Simulation summary

Ti4In3 [P63/m] by r2SCAN+D3(BJ)-ATM (remark: doubtful: it includes the strain energy of another functional's geometry) => formation energy from the elements -0.16 eV atom⁻¹
K2NF7 [P-1] by DFT-r2SCAN => volume 17.9 Å3/atom
Ba2SrO3 [Immm], Sr on Ba's site by r2SCAN with HSE06 band edges => donor level (+1/0) above Ev 0.11 eV, donor ionization energy (+1/0) 3.43 eV
Cu3AsSe2S2 [Fmm2] by DFT-r2SCAN => bulk/shear modulus ratio 2.42, longitudinal wave velocity 4.72 km/s, shear wave velocity 2.44 km/s, Debye velocity 2.73 km/s, θ_Debye 301 K, minimum lattice thermal conductivity 0.73 W m⁻¹ K⁻¹
La-Cu-Zn compound La3CuZn2 [P4/mmm] by DFT-r2SCAN => interband ε2 at 3 eV 7.7, interband ε2 at 5 eV 7.3
FeB-type HfSi, (0 0 1) slab, film 7.8 angstroms in thickness by DFT-r2SCAN => avg. NN distance rNN 2.540 Å, vertical distance between the film's topmost and bottommost nuclei 6.780 Å, min. internuclear distance 2.404 Å
AlSb [F-43m] by DFT-r2SCAN => hole Fröhlich polaron binding energy 5 meV, Fröhlich binding energy for electrons 5 meV
ScPtCu2 [I4/mmm] by DFT-r2SCAN => D(EF) with spin-orbit interaction 0.38 per eV per atom, cohesive energy including spin-orbit coupling 4.84 eV atom⁻¹
MgAu(110) on top of TaNi3(100) by r2SCAN+rVV10 => work of separation per unit area 3.13 J m⁻², d_min (film–substrate) 2.55 Å, contact potential difference -0.86 eV
Tb-Cd compound TbCd2 [P6/mmm] by DFT-r2SCAN => interband ε2 at 0.5 eV 21, interband ε2 at 0.75 eV 18, interband ε2 at 1 eV 23, interband ε2 at 1.25 eV 20, interband ε2 at 1.5 eV 22, interband ε2 at 2 eV 11
calcium ruthenium antimonide (Ca6RuSb2) [P-62m] by r2SCAN+rVV10 => mean Bader basin volume V_Bader of Ca 16.4 Å^3, mean Bader basin volume V_Bader of Ru 55.6 Å^3, mean Bader basin volume V_Bader of Sb 52.2 Å^3
rubidium gallium aluminum chloride (RbGaAl2Cl8) [R-3] by DFT-HSE06 => calculated smallest direct gap 5.46 eV, calculated E_gap with SO coupling 5.43 eV
titanium iron antimonide (Ti5FeSb6) [P-3m1] by DFT-r2SCAN => formation energy from the elements -0.46 eV atom⁻¹
neodymium iron oxide (Nd3FeO6) [Cmc21] by DFT-HSE06 (remark: 4f moments left out; the magnetic order is undecided) => largest atomic magnetic moment 3.77 μB, μ0M 0.39 T, magnetic energy difference ΔE = E_other − EFM (lowest-energy other order) 1 meV per magnetic atom
chalcopyrite BeSiN2 [I-42d] by PET-MAD-S 1.6 (machine-learned potential) => lowest optical-branch frequency at the BZ center (negative for an imaginary mode) 462.8 1/cm
AgVTeO5 [P21/c], (0 1 1) slab, AgO-terminated, with Te and O beneath, from the bulk band edges by DFT-r2SCAN => surface ionization potential (IP) 5.77 eV
SrAgSF [P4/nmm], Sr_Ag center, optimal growth conditions for forming the defect by r2SCAN with HSE06 band edges (remark: further charges may be stable; The perfect crystal gains by a distortion that a defect or a carrier set off in another calculation, so it is probably unstable at 0 K, and these numbers are for the undistorted form) => formation energy in the +1 charge state with the Fermi level at the valence band maximum 1.16 eV
Cu3As2O8 [P-1] by HSEsol (remark: not the ground state) => volume 11.6 Å3/atom [experiment: Cu3As2O8 (P21/c): volume 11.89 Å³/atom (diffraction)]
LaPt2Si2 [P21/c] by DFT-r2SCAN => worst-axis ρ0λ 74.6 ×10⁻¹⁶ Ω m²
cubic antiperovskite Ca3BiN by r2SCAN + SOC (remark: The undoped crystal's own electrons and holes change the coefficient by 10 μV/K or more up to 10¹⁸ per cm³ at 600 K and up to 10¹⁹ at 900 K, and the second set's often at heavier doping and lower temperature too. Those values hang on the gap, and on giving electrons and holes the same relaxation time. r2SCAN usually makes a gap too narrow. HSE06 gives these bands a gap of 0.63 eV) => S_undoped(300 K) 210 uV/K, S_undoped(600 K) 109 uV/K, S_undoped(900 K) 67 uV/K
VN(100)/WSe2(0001) contact by r2SCAN+rVV10 with HSE06 band edges (remark: this method failed a lab check: a barrier's change between two metals on one substrate) => ΦBn 0.29 eV, ΦBp 1.12 eV
In5Ni [P4/mmm] by OFR2 => volume 22.0 Å3/atom
VReS3Se [P3m1], cell parameters taken from WReS3Se by rVV10 (remark: doubtful: the cells may be in different spin or electronic states, so their differences needn't come from the stated change) => near-Fermi-level density of states (DOS, window half-width ≈ 0.2 eV) 0.823 states/eV per atom
manganese nitride (Mn6N) [P-31m], -1.6% biaxial strain parallel to (0001) by DFT-r2SCAN => a-axis lattice constant 4.346 Å, c 4.120 Å, ρ 8.468 g/cc, avg. NN distance rNN 1.847 Å, smallest first-neighbour distance of nitrogen 1.847 Å, largest N–ligand distance in the first coordination shell 1.847 Å
TeSe2 [C2] by r2SCAN+rVV10 => B0 22 GPa
AsTe [C2] by r2SCAN+rVV10 => E above hull 98 meV/atom, atomisation energy per atom 2.69 eV atom⁻¹, ρ 5.25 g/cc, formation energy E_f calculated with spin–orbit coupling (SOC) 0.092 eV atom⁻¹
Rb2K2OI2 [I4/mmm], Te on I's site by r2SCAN+rVV10 with HSE06 band edges (remark: further charges may be stable) => emission FWHM at 300 K for electron capture in charge state 0 0.39 eV
Ir-Ga-Al compound IrGa2Al [Cmcm] by DFT-r2SCAN => worst-axis ρ0λ 22.3 ×10⁻¹⁶ Ω m²
yttrium tantalum sulfide (YTa3S6) [P6322] by r2SCAN+rVV10 => volume 19.8 Å3/atom
barium palladium gallium antimonide (Ba2Pd4GaSb3) [P-4m2] by DFT-r2SCAN => interband ε2 at 3 eV 6.7, interband ε2 at 5 eV 6.4
Lu3Ga5O12 garnet by DFT-r2SCAN => calculated band-gap energy 4.05 eV [experiment: optical gap 5.53 eV (295 K, absorption onset)]
Cu-In-Sn compound Cu2InSn [Amm2] by DFT-r2SCAN => copper 3d density of states at the Fermi energy per eV per copper atom 0.079, indium 5s density of states at the Fermi energy per eV per indium atom 0.10, indium 5p density of states at the Fermi energy per eV per indium atom 0.28, tin 5s density of states at the Fermi energy per eV per tin atom 0.079, tin 5p density of states at the Fermi energy per eV per tin atom 0.39